First-principles data

RbGe3TaO9 (P-6c2)
functional: r²SCAN
remark: without LO-TO splitting
highest phonon wavenumber at q = 0 (without LO–TO splitting): 991 cm^-1
measured: highest zone-centre phonon 983 cm⁻¹ (powder, Raman)

B5N4P (I-4)
functional: GLLB-SC
remark: doubtful
electron band mass: 0.38 m_0

Cs2BeGeSe4 (Fddd)
functional: r2SCAN+rVV10
E_above_hull: 7 meV atom⁻¹
atomization energy per atom: 3.57 eV per atom
ρ_calc: 4.31 g cm⁻³

tetragonal ZrO2 (100) deposited on ZnTe (110)
functional: r2SCAN+rVV10
work of separation per unit area: 0.67 J m⁻²
shortest interatomic distance across the interface: 1.88 Å
interface dipole (ID): -1.99 eV

CaPtP (P-6m2)
functional: v2-sregTM
density of states N(E) averaged over approximately EF ± 0.2 eV: 0.391 states/eV per atom
average electron speed at the Fermi level: 7.010 10⁵ m/s

La2HgS4 (C2/m)
functional: r2SCAN+rVV10
theoretical minimum direct band gap: 2.44 eV
theoretical band-gap energy (incl. SOC): 2.45 eV

CoFe6Ge (P4/mmm)
functional: OFR2
density of states N(E) averaged over approximately EF ± 0.4 eV: 0.708 states/eV per atom
near-EF spin polarization: -34.77 %
maximum spin magnetic moment on a single atom: 2.532 μB

Al2ZnS4 (Fd-3m), Si at the Al position, in the growth that favours it most
functional: r2SCAN with HSE06 band edges
formation energy E_f of the defect with charge +1 for a Fermi level at the top of the valence band: -1.07 eV
formation energy E_f of the defect with charge 0 for a Fermi level at the top of the valence band: 1.53 eV
formation energy E_f of the defect with charge -1 for a Fermi level at the top of the valence band: 4.46 eV

NpTlRb2Se4 (P2/m)
functional: r2SCAN+rVV10
per-atom electron population of the occupied Np(5f) states: 4.1
band center ε_5f − EF of occupied Np states: -0.77 eV
per-atom electron population of the occupied Se(4p) states: 4.7
band center ε_4p − EF of occupied Se states: -2.16 eV

Pd4LaAs2 (Cmmm)
functional: r²SCAN
DOS at EF: 0.42 per eV per atom

CoAgO2 (P6_3/mmc), N at the O position, site 4f at 1/3 2/3 0.16
functional: r2SCAN with HSE06 band edges
number of unpaired electrons in the 0 charge state: 1
number of unpaired electrons in the -1 charge state: 0.00

Zn6AgPd (P-6m2)
functional: r²SCAN
elastic stiffness C11: 162 GPa
elastic stiffness C12: 97.1 GPa
elastic stiffness C13: 84.7 GPa
elastic stiffness C33: 191 GPa
elastic stiffness C44: 39.5 GPa

tetradymite-type Bi2Te2Se (R-3m)
functional: r2SCAN + spin-orbit coupling
spin-splitting energy ΔE (VB): 0.00 meV
k-linear spin-splitting coefficient of the valence band: 0.00 eV Å
conduction-band spin splitting: 0.00 meV
spin-splitting coefficient αCB: 0.00 eV Å

ordered Sn0.4Ge0.6Se0.4Te0.6 (Imm2), +3% uniaxial strain along [001]
functional: r2SCANh
theoretical bandgap: 0.4 eV

paramontroseite VO2 (Pnma)
functional: r2SCAN+U
remark: In frozen waves, with the same functional and other k-points, the mode nearest to the one at 193i cm⁻¹ lies at 177i, so that frequency is doubtful; In frozen waves, with the same functional and other k-points, the mode nearest to the one at 264 cm⁻¹ lies at 250, so that frequency is doubtful
Δa/a0 in percent at a ΔV/V0 of 1%: 0.46
relative change in lattice constant b (%) for a volume expansion of 1%: 0.15
per cent change in c-axis length for a unit-cell volume change of 1 per cent: 0.38

NiCa3H (Cmcm)
functional: r²SCAN
net magnetization: 0.0 Bohr magnetons per atom

Al2Fe4Mn2C (P4/mmm)
functional: r²SCAN
theoretical bandgap: 0.0 eV

ordered Mg0.5Cd0.5SnTe2 (P2/m)
functional: OFR2
remark: doubtful: it includes the strain energy of another functional's geometry
enthalpy of formation: -0.4 eV per atom

CuPdHf (I4mm)
functional: HSE06
density of states N(E) averaged over approximately EF ± 0.2 eV: 0.285 states/eV per atom
average electron speed at the Fermi level: 6.553 10⁵ m/s
G_VRH: 66.65 GPa
Young's modulus (Voigt–Reuss–Hill average): 174.9 GPa
C11: 203.7 GPa
C12: 140.9 GPa

Rh2Ta (Cmmm)
functional: r²SCAN
theoretical bandgap: 0.0 eV

FeGaGe2 (P4/nmm)
functional: r²SCAN
largest site-resolved magnetic moment: 2.13 μB
magnetisation μ0M: 0.00 T
magnitude of the spin polarization at the Fermi level: 0.00 %
FM stabilisation energy against the most favourable competing order: -28 meV per magnetic atom

Er2ZnS2O14Te2 (P-1)
functional: r²SCAN
electronic dielectric constant: 3.31
ionic part of the relative permittivity: 5.99
refr. index: 1.82
linear birefringence: 0.104
electronic zero-frequency reflectivity R(0): 0.085
electronic part of the polarisability (αel): 29.1 Å³ per formula unit

LaCeCu2Bi2Sb2 (P4mm)
functional: r2SCAN+rVV10
cell volume per atom: 25 Å^3/atom

GaN (0001) with a MgIr2 overlayer
functional: r²SCAN
interfacial energy σ: 1.75 J m⁻²

Sn3Rb4Cl10 (I4/mmm)
functional: r2SCAN+rVV10 shifted to the HSE06 gap
theoretical absorption threshold measured from the band-gap energy: 0.00 eV
direct absorption onset at α = 10 μm⁻¹: 2.26 eV
α_direct at λ = 589 nm: 5.2 per μm
photovoltaic efficiency limit of a 0.5 μm film from direct optical transitions: 31.9 %

ordered Zr0.5Ti0.5S3 (Pm), at 300 K
functional: r2SCAN+rVV10
median speed of the phonons responsible for heat conduction along the hardest heat-flow direction: 2.1 km s⁻¹
κ-weighted median phonon lifetime for transport along the least conductive direction: 58 ps

TaAg2CsS4 (Ama2)
functional: r2SCAN+rVV10
per-atom electron population of the occupied Cs(5p) states: 6.0
band center ε_5p − E_VBM of occupied Cs states: -7.98 eV
per-atom electron population of the occupied Ag(4d) states: 9.7
band center ε_4d − E_VBM of occupied Ag states: -3.57 eV
per-atom electron population of the occupied Ta(5d) states: 3.8
per-atom electron population of the occupied S(3p) states: 4.7

TlGeCl2F (P2_1/m)
functional: r2SCAN+rVV10
cell volume per atom: 28 Å^3/atom

Zn2Y3Si3 (Cmcm)
functional: r²SCAN
cell volume per atom: 20 Å^3/atom

Sn3Mg3S5Te (P3m1)
functional: r²SCAN
theoretical bandgap: 0.0 eV

Chevrel-phase Mo3CuS4 (P-1)
functional: r²SCAN
per-atom electron population of the occupied Cu(3d) states: 9.7
band center ε_3d − EF of occupied Cu states: -2.43 eV
per-atom electron population of the occupied Mo(4d) states: 5.2
band center ε_4d − EF of occupied Mo states: -2.74 eV
per-atom electron population of the occupied S(3p) states: 4.5
band center ε_3p − EF of occupied S states: -4.21 eV

Sr3Ge4 (Immm)
functional: r²SCAN
unscreened plasma frequency: 3.48 eV
rms Fermi velocity ⟨v_F²⟩^(1/2): 5.64 ×10⁵ m/s
interconnect figure of merit ρλ: 24.6 ×10⁻¹⁶ Ω m²
minimum plasma frequency: 1.91 eV
plasma frequency along the direction where it is highest: 5.08 eV
resistivity × MFP along the best axis: 12.8 ×10⁻¹⁶ Ω m²